Within DFT (r2SCAN), hexagonal AlFeB4 (P6/mmm) is found to have a largest local moment of 2.78 μ_B, a magnetic polarization J of 0.00 T, a Fermi-level spin polarization magnitude of 0.00 % and an energy change from FM to the most stable non-FM ordering of -20 meV per magnetic atom.
DyAl3 (R-3m) was studied in DFT (r2SCAN), where its bulk elastic modulus equals 79 GPa.
Within r²SCAN, from the optical spectrum, Zr3Se4 (Cmmm) is found to have a Drude plasma frequency of 4.55 eV.
A vacancy–carbon defect pair (VO–CO) in α-quartz SiO2 (P3221) was studied in DFT (r2SCAN) (remark: the host may rearrange around C_O–v_O(+4); C_O–v_O(+4) may not be converged), where its metastable (4+/3+) defect level above the top of the valence band equals -0.33 eV.
Within r²SCAN with HSE06 band edges, an antimony interstitial (Sb_i) in bytízite (Cu3SbSe3) (in the growth that favours it most) (remark: further charges may be stable) is found to have a charge-state +3 formation energy (E_F at the VB maximum) of 1.07 eV, a charge-state +2 formation energy (E_F at the VB maximum) of 1.31 eV, a charge-state +1 formation energy (E_F at the VB maximum) of 1.53 eV, a charge-state 0 formation energy (E_F at the VB maximum) of 2.11 eV and a charge-state -1 formation energy (E_F at the VB maximum) of 2.79 eV.
Within DFT (r2SCAN), orthorhombic AlAgLa (Imm2) is found to have an interband part of Im ε(ω) at a photon energy of 3 eV of 8.9 and an interband part of Im ε(ω) at a photon energy of 5 eV of 6.7.
Hole carriers in tetragonal perovskite TiBaO3 was studied in r²SCAN+SOC, where its peak relaxation-time-normalized power factor at 300 K equals 14 ×10¹⁰ W/(m K² s), its peak relaxation-time-normalized power factor at 600 K equals 28 ×10¹⁰ W/(m K² s) and its peak relaxation-time-normalized power factor at 900 K equals 47 ×10¹⁰ W/(m K² s).
R-3c LaAlO3(01-12) on Pm-3m SrTiO3(100), fit 3 was studied in r²SCAN+rVV10 (remark: this method missed its lab check), where its E_v(LaAlO3) - E_v(SrTiO3) equals 0.39 eV and its E_c(LaAlO3) - E_c(SrTiO3) equals 2.43 eV. When the interface of SrTiO3 with LaAlO3 is measured, the valence band offset is 0.35 eV (SrTiO3's edge is the higher, LaAlO3 film grown by molecular beam epitaxy on SrTiO3, core-level photoemission).
tetragonal InPd5Si (P4/mmm) was studied in DFT (r2SCAN), where its C_abs/V of a small sphere in water (400–700 nm) equals 17 μm²/μm³ and its C_abs/V of a small sphere in water (700–1350 nm) equals 5.0 μm²/μm³.
Within DFT (r2SCAN), orthorhombic MgCs2HF3 (Immm) is found to have a m_e* (DOS) of 1.1 m0, a conduction band effective density of states N_c at 300 K of 3e+19 cm⁻³, a splitting between the lowest and second-lowest conduction bands of 0.38 eV, an effective mass of holes of 2.7 m0, a m*_DOS,h of 4.6 m0 and a N_v at 300 K of 2.5e+20 cm⁻³.
Within r²SCAN+rVV10, monoclinic Fe2KRbSe4 (C2) is found to have a hull distance of 2 meV atom⁻¹, an atomisation energy per atom of 3.72 eV/atom and a ρ of 4.08 g/cm^3.
trigonal RuFeSrO6 (P312) was studied in hybrid DFT (HSE06), where its high-frequency dielectric constant ε_∞ equals 6.57, its refraction index equals 2.56, its birefringence δ equals 0.976, its reflectance in the transparent region below the gap equals 0.192 and its electronic part of the polarisability (α_el) equals 18.3 Å³ per formula unit.
orthorhombic CaSr3Sb2S (Immm) was studied in r²SCAN+rVV10, where its elastic stiffness C11 equals 92.8 GPa, its elastic stiffness C12 equals 6.1 GPa, its elastic stiffness C13 equals 18.1 GPa, its elastic stiffness C22 equals 101 GPa, its elastic stiffness C23 equals 10.9 GPa and its elastic stiffness C33 equals 92.0 GPa.
tetragonal Sn4AuPd3Ba2 (P-4m2) was studied in DFT (r2SCAN), where its DOS at E_F equals 0.50 per eV per atom.
Within DFT (r2SCAN), rhombohedral Au3Ca2Sr2 (R-3m) is found to have a real part of the dielectric function at 633 nm of -9.0 and a dielectric loss factor ε″ at 633 nm wavelength of 4.9.
monoclinic HfMnSrN3 (P21/m) was studied in DFT (r2SCAN), where its E_form equals -1.2 eV/atom.
Within r²SCAN+U, triclinic MgV4O10·4H2O (P-1) is found to have a Bader volume averaged over Mg sites of 4.6 Å³, a Bader volume averaged over V sites of 7.8 Å³, a Bader volume averaged over O sites of 17.1 Å³ and a Bader volume averaged over H sites of 2.1 Å³.
orthorhombic RuMgLa2 (Cmcm) was studied in r²SCAN+rVV10, where its ρλ along the worst axis equals 32.4 ×10⁻¹⁶ Ω m².
Within HSE06+SOC, ZrCuSiP (P4/nmm) is found to have an intrinsic Seebeck coefficient at 600 K of -11 uV/K and an intrinsic Seebeck coefficient at 900 K of -15 uV/K.
Within DFT (r2SCAN), rhombohedral Re2W3Ba8O24 (R-3m) is found to have a volume of 15 Å³/atom. As measured, it has a volume of 14.64 Å³/atom (diffraction).
Within DFT (r2SCAN), olivine YNaGeO4 is found to have an average frequency weighted by the Na partial VDOS of 202 cm-1, an average frequency weighted by the Y partial VDOS of 191 cm-1, an average frequency weighted by the Ge partial VDOS of 298 cm-1 and an average frequency weighted by the O partial VDOS of 440 cm-1.
A barium vacancy defect (VBa) in orthorhombic Ba4SeS3 (Cmmm) (site 4j at 0 0.25 0.5) was studied in r²SCAN+rVV10 with HSE06 band edges (remark: further charges may be stable), where its number of unpaired electrons in the +2 charge state equals 0.00, its number of unpaired electrons in the -1 charge state equals 1 and its number of unpaired electrons in the -2 charge state equals 0.00.
rhombohedral CdPbSe2 (R-3m) (+2% uniaxial strain along [0001]) was studied in DFT (LDA), where its calculated E_g^dir equals 0.674 eV.
tetragonal WZnCa2O6 (I4/m) was studied in DFT (r2SCAN), where its volume equals 12 Å³/atom.
Within DFT (r2SCAN), FeNi9Cu2 (P4/mmm) is found to have a volume of 11 Å³/atom.
monoclinic WO3 (P21/c) was studied in r²SCAN+U, where its G-modulus equals 51 GPa and its Young's modulus equals 112 GPa.
Ba2AsP (Cm) was studied in r²SCAN+rVV10, where its hull distance equals 64 meV atom⁻¹, its atomisation energy per atom equals 3.99 eV/atom and its ρ equals 4.97 g/cm^3.
trigonal Ti9K9SbTe17 (P3m1) was studied in DFT (r2SCAN), where its volume equals 30 Å³/atom.
Within GFN1-xTB (tight binding), tetragonal GaPd8 (I4/mmm) is found to have a wavenumber of the lowest-lying optical phonon at the Brillouin zone centre (negative if imaginary) of 86.57 cm-1.
Within DFT (r2SCAN), monoclinic PtNb6Ti2 (C2/m) is found to have a C_abs/V of a small sphere in water (400–700 nm) of 12 μm²/μm³ and a C_abs/V of a small sphere in water (700–1350 nm) of 3.1 μm²/μm³.
NiHf2O6 (P-1) was studied in r²SCAN+U, where its E_form equals -2.8 eV/atom.
Within r²SCAN+rVV10, PbMg2Cl6 (P-31m) is found to have an EFG tensor eigenvalue V_zz for Cl of -7.11 ×10²¹ V/m², an EFG asymmetry parameter η at the Cl site of 0.58, a magnitude of the Cl quadrupole coupling constant of 14.0 MHz and a highest ν_NQR(Cl) of 7.40 MHz.